For vanadium, the electron affinity is 0.53 eV. Chromium's electron affinity is 0.68 eV. What is the electron affinity of manganese? It is zero or negative, since the atom doesn't bind an extra electron. The electron affinity of iron is 0.15 eV. Tables give the electron affinity of cobalt as 0.66 eV. For nickel, the electron affinity is 1.16 eV.